First-principles data

r²SCAN run on BeZn2SSe2 [Imm2] finished: a-axis length = 3.796 Å, lattice parameter b = 3.817 Å, lattice parameter c = 16.37 Å, volumetric mass density = 4.619 g/cm3, mean NN distance = 2.306 Å, average distance d_avg from Se to the 4 nearest atoms = 2.383 Å
r²SCANh run on Ga₄SnS₇ [Pc, No. 7] finished: a-axis length = 7.304 Å, lattice parameter b = 6.411 Å, lattice parameter c = 12.497 Å, unit-cell angle β = 106.35 ° [measured: a = 7.269, b = 6.361, c = 12.408 Å (293 K, X-ray diffraction, on the paper's own axes)]
optB88-vdW run on CdP₄ (cadmium tetraphosphide) [P2₁/c, No. 14] finished: a-axis length = 5.309 Å, lattice parameter b = 5.200 Å, lattice parameter c = 7.716 Å, unit-cell angle β = 99.51 ° [measured: a = 5.27, b = 5.19, c = 7.66 Å (X-ray diffraction, on the paper's own axes)]
HSE06 run on SrLu2S2H4 [I4/mmm] finished: a-axis length = 3.739 Å, lattice parameter c = 18.84 Å, volumetric mass density = 6.377 g/cm3, mean NN distance = 2.443 Å, minimum distance from Sr to its nearest neighbors = 2.406 Å, largest Sr–ligand distance in the first coordination shell = 2.406 Å